Q: What does r2SCAN+U give for SrZnCo(PO4)2 (space group P-1)?
A: The principal EFG component Vzz at the Sr site is -7.58 ×10²¹ V/m², the (Vxx − Vyy)/Vzz at the Sr site is 0.65, the Sr NQCC (absolute value) is 55.9 MHz, the highest nuclear quadrupole resonance frequency of strontium is 9.00 MHz, the principal EFG component Vzz at the Zn site is -5.98 ×10²¹ V/m² and the (Vxx − Vyy)/Vzz at the Zn site is 0.39.

Q: What does r2SCAN+rVV10 give for the (001) surface of orthorhombic Y3GaS (space group Cmcm) (top layer half a plane of YGa, then Y)?
A: The tensile surface stress τ averaged over in-plane directions is 0.4 N/m.

Task: estimate the r²SCAN result for orthorhombic AlGaNAs (space group Pmm2).
Answer: E_f -0.49 eV/atom

Q: What does r²SCAN give for trigonal Ti4CrGe3 (space group P-31m)?
A: The bulk modulus K is 130 GPa.

Q: What does r²SCAN give for a F–F defect pair (F_i–F_i) in alpha-quartz SiO2 (remark: the host may rearrange around F_i–F_i(0))?
A: The transition level ε(2-/0) measured from the VBM is 2.42 eV.

Q: What does HSE06 give for monoclinic LaZnFeTiO6 (space group Pc)?
A: The calculated band gap is 3.80 eV.

Q: What does r²SCAN give for orthorhombic Rh5PdAl6 (space group Immm)?
A: The intraband plasma frequency is 4.45 eV, the root-mean-square Fermi velocity is 4.62 ×10⁵ m/s, the figure of merit ρ0λ is 15.1 ×10⁻¹⁶ Ω m², the minimum plasma frequency is 4.14 eV, the plasma frequency along the direction where it is highest is 4.69 eV and the ρλ along the most favorable axis is 12.5 ×10⁻¹⁶ Ω m².

Task: estimate the GGA-PBEsol result for orthorhombic YGa3Al2N6 (space group C222).
Answer: bulk modulus K 173 GPa

Q: What does r2SCAN+U give for trigonal AgNiRuF6 (space group P-31c)?
A: The bulk modulus K is 58 GPa.

Q: What does r2SCAN+rVV10 give for melt-quenched amorphous Sn–As–Te (15 at.% Sn, 50 at.% As and 35 at.% Te) (remark: a learned potential made the glass; its conductivities tend to be high)?
A: The Cahill–Pohl κ_min at 300 K is 0.29 W/m-K, the Cahill-Pohl lower limit to the thermal conductivity at high T is 0.29 W/m-K, the P-wave velocity VP is 2.42 km s⁻¹ and the transverse sound velocity is 1.30 km s⁻¹.

As measured, CdIn2S4 (Fd-3m) has a band gap of 2.35 eV (single crystal, room-temperature optical absorption).
Q: What does G0W0@PBE give for cubic CdIn2S4 (r2SCAN-optimized structure)?
A: The calculated band gap is 2.06 eV.

Q: What does HSE06 give for substitutional Rh on the Ir site (RhIr) in hexagonal Zr5Ir3 (space group P63/mcm) (substitution level 1/12)?
A: The D(E) averaged from about 0.4 eV below to about 0.4 eV above EF is 0.717 states/eV per atom.

Task: estimate the r2SCAN+rVV10 result for InPa2Se6 (space group C2/m).
Answer: net magnetization 0.00 μB/atom

Q: What does r²SCAN give for monoclinic La5Ga2Sn5 (space group C2/m)?
A: The mean net atomic charge of La from Bader analysis is 1.37 e, the mean net atomic charge of Ga from Bader analysis is -0.66 e and the mean net atomic charge of Sn from Bader analysis is -1.11 e.

Task: estimate the r²SCAN result for rhombohedral Sc4CuAu2Zn (space group R-3m).
Answer: per-atom electron population of the occupied Sc(3d) states 2.0, DOS-weighted average of E − EF over occupied Sc 3d states -2.13 eV, per-atom electron population of the occupied Cu(3d) states 9.7, DOS-weighted average of E − EF over occupied Cu 3d states -3.18 eV, per-atom electron population of the occupied Au(5d) states 9.5 and DOS-weighted average of E − EF over occupied Au 5d states -5.37 eV

Q: What does r²SCAN give for monoclinic Sc4ZrV23Ge24 (space group C2)?
A: The net magnetization is 0.00 μB/atom.

Task: estimate the r²SCAN result for tetragonal Li4AgGaAl2 (space group P-4m2).
Answer: unscreened plasma energy of the conduction electrons 5.85 eV, unscreened plasma energy (minimum over polarisation directions) 5.57 eV, lowest bulk plasmon energy 12.04 eV, absorptance averaged over the solar spectrum in the opaque limit 38 %, luminous transmittance T_lum for a 10 nm thin film 39 % and width of the hyperbolic region 0.00 eV

Task: estimate the r²SCAN result for rhombohedral Mg2Cu3Al2 (space group R-3m).
Answer: unscreened plasma energy of the conduction electrons 7.52 eV, unscreened plasma energy (minimum over polarisation directions) 6.45 eV, lowest bulk plasmon energy 14.84 eV, absorptance averaged over the solar spectrum in the opaque limit 30 %, luminous transmittance T_lum for a 10 nm thin film 26 % and width of the hyperbolic region 0.00 eV

Q: What does r2SCAN+rVV10 with HSE06 band edges give for substitutional Nb on the Te site (NbTe) in rhombohedral TeSe2 (space group R-3m) (at the allowed chemical potentials that minimize its formation energy)?
A: The E_form at the VBM (q = +1) is 0.03 eV and the E_form at the VBM (q = 0) is 0.44 eV.

Q: What does r²SCAN give for rhombohedral Sr6CaZr(BO3)6 (space group R-3)?
A: The √⟨u_c²⟩ of B at 298 K is 0.081 angstrom, the 298 K rms displacement ⟨u_⊥c²⟩^(1/2) of boron atoms is 0.083 angstrom, the √⟨u_c²⟩ of O at 298 K is 0.095 angstrom and the 298 K rms displacement ⟨u_⊥c²⟩^(1/2) of oxygen atoms is 0.104 angstrom.

Q: What does LDA give for monoclinic Ti4Mo3 (space group C2/m) (+3% equibiaxial strain in (100)) (remark: doubtful: the average over energy may be far from the value at the Fermi level itself, and can even change the other way)?
A: The D(E) averaged from about 0.2 eV below to about 0.2 eV above EF is 1.375 states/eV per atom.

Task: estimate the r2SCAN with HSE06 band edges result for Ni on Ga's site in Ga2AlN3 (space group Imm2).
Answer: ZPL energy for hole capture by the -1 charge state 2.31 eV, Franck–Condon shift for hole capture at charge -1 0.43 eV, mean energy of the phonons coupled to hole capture by a centre of charge -1 72 meV, Huang–Rhys factor S (lower bound, hole capture, q = -1) 6.0, classical activation barrier to radiationless hole capture at a centre of charge -1 2.04 eV and emission peak energy for radiative hole capture in charge state -1 1.88 eV

Q: What does r2SCAN+rVV10 give for ZrOTe (space group P4/nmm) (at 600 K)?
A: The median group speed of heat-carrying modes in the direction of best heat conduction is 2.5 km s⁻¹ and the median relaxation time of heat-carrying phonons along the highest-κ direction is 6.3 ps.

Q: What does r²SCAN give for monoclinic Be2PCl (space group Cc)?
A: The mean atomic volume is 18.2 Å^3/atom.

Task: estimate the GGA-PBEsol result for the (110) surface of cubic Mg2RhAu (space group Fm-3m) (6.7 Å slab).
Answer: D(E) averaged from about 0.2 eV below to about 0.2 eV above EF 0.443 states/eV per atom

Q: What does r²SCAN give for monoclinic Na2ZnSi3O8 (space group P21)?
A: The Frohlich constant for electrons is 2.97, the electron polaron binding energy Ep is 170 meV, the polaronic electron mass is 0.89 m_e, the Frohlich coupling strength for holes is 10.7 and the ⟨ħω_LO⟩ is 55 meV.

Task: estimate the r2SCAN with spin–orbit coupling result for electron carriers in triclinic RbVO2(IO3)2 (space group P-1) (remark: The electrons are so heavy that they may hop rather than move in bands, which the calculation assumes).
Answer: thermopower S with 1e+18 carriers/cm³ at 900 K -777 uV/K, thermopower S with 1e+19 carriers/cm³ at 900 K -578 uV/K, thermopower S with 1e+20 carriers/cm³ at 900 K -380 uV/K and thermopower S with 1e+21 carriers/cm³ at 900 K -178 uV/K

Q: What does HSE06 give for tetragonal Ba2Bi (space group I4/mmm)?
A: The D(E) averaged from about 0.2 eV below to about 0.2 eV above EF is 0.380 states/eV per atom.

Task: estimate the r²SCAN result for tetragonal MnFe4B2P (space group I4/mcm).
Answer: closest B–B contact distance 1.83 angstrom, minimum Fe–B interatomic distance 2.16 angstrom, minimum Mn–B interatomic distance 2.21 angstrom and minimum Fe–P interatomic distance 2.34 angstrom

Task: estimate the PET-OMat-S (machine-learned potential) result for antiperovskite FeCo3N (remark: without LO-TO splitting).
Answer: highest-frequency Γ mode without LO–TO splitting 599 1/cm

Task: estimate the r²SCAN result for monoclinic Ca2HfSnO6 (space group P21/c).
Answer: root-mean-square displacement of calcium atoms along a at 298 K 0.080 angstrom, root mean square displacement (RMSD) of Ca along the crystallographic b axis at 298 K 0.078 angstrom, √⟨u_c²⟩ of Ca at 298 K 0.086 angstrom, root-mean-square displacement of hafnium atoms along a at 298 K 0.056 angstrom, root mean square displacement (RMSD) of Hf along the crystallographic b axis at 298 K 0.054 angstrom and √⟨u_c²⟩ of Hf at 298 K 0.056 angstrom

Task: estimate the r²SCAN result for rhombohedral ScZr3Zn8 (space group R3m).
Answer: per-atom electron population of the occupied Sc(3d) states 2.2, DOS-weighted average of E − EF over occupied Sc 3d states -1.24 eV, per-atom electron population of the occupied Zr(4d) states 3.6, DOS-weighted average of E − EF over occupied Zr 4d states -1.53 eV, per-atom electron population of the occupied Zn(3d) states 9.9 and DOS-weighted average of E − EF over occupied Zn 3d states -7.36 eV